{"compound": "tetragonal AlZn2CuTe4", "space_group": "#121", "system": "mobile electrons", "method": "HSE06 + spin-orbit coupling", "highest power factor over relaxation time (300 K) [×10¹⁰ W/(m K² s)]": 21, "highest power factor over relaxation time (600 K) [×10¹⁰ W/(m K² s)]": 67, "highest power factor over relaxation time (900 K) [×10¹⁰ W/(m K² s)]": 110}
{"compound": "monoclinic Al3Ni2Ca2", "space_group": "#12", "method": "r²SCAN", "formation energy [eV/atom]": -0.46}
{"compound": "CaZrAl4", "space_group": "F-43m", "method": "r²SCAN", "reflectance (450 nm) [%]": 58, "reflectance (550 nm) [%]": 57, "reflectance (633 nm) [%]": 59, "reflectance (650 nm) [%]": 57}
{"compound": "orthorhombic AgCuPt2Mn4", "space_group": "#21", "system": "+1% isotropic strain within the (001) plane", "method": "PBEsol+DMFT", "computed band gap [eV]": 0.00}
{"compound": "NbGa2Al", "space_group": "I-4m2", "method": "r²SCAN", "formation energy [eV/atom]": -0.42}
{"compound": "hexagonal Pd2Ge", "method": "r²SCAN, from the optical spectrum", "plasma energy of the free electrons [eV]": 4.89}
{"compound": "C2/c niobium pentoxide (100) grown on P42/mnm zinc fluoride (101)", "method": "r²SCAN+rVV10 with HSE06 band edges", "valence offset (film less substrate) [eV]": 1.13, "conduction offset (film less substrate) [eV]": -0.912}
{"compound": "trigonal Rb3Sb2Br9", "space_group": "#164", "system": "r2SCAN+rVV10 optimized structure", "method": "G0W0@r²SCAN, plus r²SCAN's shift by spin-orbit coupling", "computed band gap [eV]": 3.03, "lab value": "optical gap 2.48 eV (at an unstated temperature)"}
{"compound": "Y2Rh4GaSi3", "space_group": "P-4m2", "method": "r²SCAN", "nearest neighbours (Rh–Si) [Å]": 2.33, "nearest neighbours (Rh–Ga) [Å]": 2.45, "nearest neighbours (Y–Rh) [Å]": 3.11}
{"compound": "film of P63/m Ti3Se4(10-10) on P-4m2 Ga2AsP(100) [zincblende (110)]", "method": "r²SCAN+rVV10", "shortest distance across [Å]": 2.42, "interface dipole [eV]": -0.96}
{"compound": "orthorhombic LaAsSe", "space_group": "#62", "system": "temperature: 600, bands: hse06, carriers: holes, doping: 19", "method": "strained cells' stresses (r²SCAN+rVV10)", "longitudinal modulus, as AMSET was given it [GPa]": 122}
{"compound": "Ba5Re3O15Cl", "space_group": "P63cm", "method": "r²SCAN", "largest longitudinal e [C/m²]": 0.32, "largest longitudinal d [pC/N]": 6.8, "largest shear d [pC/N]": 10.2, "size of hydrostatic d [pC/N]": 0.4, "largest longitudinal g [mV m/N]": 67.6, "largest thickness coupling k2 [%]": 1.2}
{"compound": "tetragonal SnZnPt2Ba", "space_group": "#119", "method": "r²SCAN", "bulk modulus [GPa]": 87}
{"compound": "TiTaMn2Ir2Al2", "space_group": "P-4m2", "method": "r²SCAN", "field gradient Vzz (Ti) [×10²¹ V/m²]": -1.28, "field gradient's asymmetry (Ti)": 0.60, "quadrupole coupling size (Ti) [MHz]": 7.64, "highest NQR line (Ti) [MHz]": 1.58, "field gradient Vzz (Ta) [×10²¹ V/m²]": 1.40}
{"compound": "orthorhombic Sc4Se3SCl4", "space_group": "#42", "system": "+2% (001) biaxial strain, out-of-plane dimension fixed", "method": "r²SCAN+D3(BJ)", "computed band gap [eV]": 1.92}
{"compound": "monoclinic Pu2FrF8", "space_group": "#12", "method": "r²SCAN+U", "computed band gap [eV]": 0.05}
{"compound": "BaCrS2", "space_group": "P4/nmm", "method": "GW (G0W0@HSE06)", "computed band gap [eV]": 1.45}
{"compound": "tetragonal Ru5Cr2SiB2", "space_group": "#127", "method": "r²SCAN", "largest spin moment within a sphere [μB]": 2.68, "best other order less best altermagnet [meV per magnetic atom]": -248}
{"compound": "Li2ZnMnCl6", "space_group": "R3", "method": "r²SCAN+U", "hole mass (in the ab plane) [m_e]": 8.7, "hole mass (along c) [m_e]": 46}
{"compound": "zinc-blende SiGe", "system": "C-O pair (C_Si–O_i), compositionally ordered alloy", "method": "r²SCAN", "remark": "C_Si–O_i(0) can rearrange into a lower defect; C_Si(0) can rearrange into a lower defect", "binding energy (positive if they attract) (C_Si(0) + O_i(0) → C_Si–O_i(0)) [eV]": 0.46}
{"compound": "EuI2·2H2O", "space_group": "C2/c", "method": "r²SCAN", "site moments (Eu) [μB]": 6.85}
{"compound": "tetragonal BiZn3Pd12", "space_group": "#123", "system": "Al substituting for Zn (Al_Zn) (site 2 of 2), 1 out of 6", "method": "r²SCAN", "density of states within about 0.4 eV of the Fermi level [states/eV per atom]": 0.714}
{"compound": "cubic Mg3NaRb4F12", "space_group": "#229", "method": "r²SCAN", "permittivity at 633 nm (ε1)": 1.8, "permittivity at 633 nm (ε2)": 0.04}
{"compound": "non-crystalline Si0.47N0.43O0.1 (mass density 2.877 g cm⁻³)", "method": "r²SCAN+rVV10", "remark": "a learned potential made the glass; this method failed its lab check; its conductivities tend to be low", "Allen-Feldman thermal conductivity (600 K) [W/(m K)]": 1.48}
{"compound": "tetragonal Na2KAsO4", "space_group": "#121", "method": "r²SCAN", "mean electron effective mass [m_e]": 0.46}
{"compound": "cubic praseodymium dihydride", "space_group": "#225", "method": "r²SCAN+D3", "lattice constant a [Å]": 5.534, "lab value": "a = 5.515 Å (face-centred cubic)"}
{"compound": "monoclinic C16H14N2OS", "space_group": "#4", "method": "r²SCAN+rVV10", "energy above hull [meV/atom]": 255, "cohesive energy [eV/atom]": 5.04, "density [g/cm³]": 1.41}
{"compound": "Cs11BaYZr5As12", "space_group": "P1", "method": "r²SCAN", "net magnetic moment [μB/atom]": 0.00}
{"compound": "tetragonal Cu4Pd4Fe", "space_group": "#139", "method": "r²SCAN", "mean Bader basin volume (Fe) [Å³]": 10.5, "mean Bader basin volume (Pd) [Å³]": 15.7, "mean Bader basin volume (Cu) [Å³]": 11.4}
{"compound": "tetragonal PtPd2Ca5", "space_group": "#140", "method": "r²SCAN", "states at the Fermi level per eV per atom of its element (Ca 3d)": 0.42, "states at the Fermi level per eV per atom of its element (Pd 4d)": 0.10, "states at the Fermi level per eV per atom of its element (Pt 5d)": 0.11}
{"compound": "Rb2SrZn2O4", "space_group": "C2/m", "method": "r²SCAN", "volume [Å³/atom]": 17.4}
{"compound": "orthorhombic Np2ClF5", "space_group": "#71", "method": "r²SCAN", "volume [Å³/atom]": 16.8}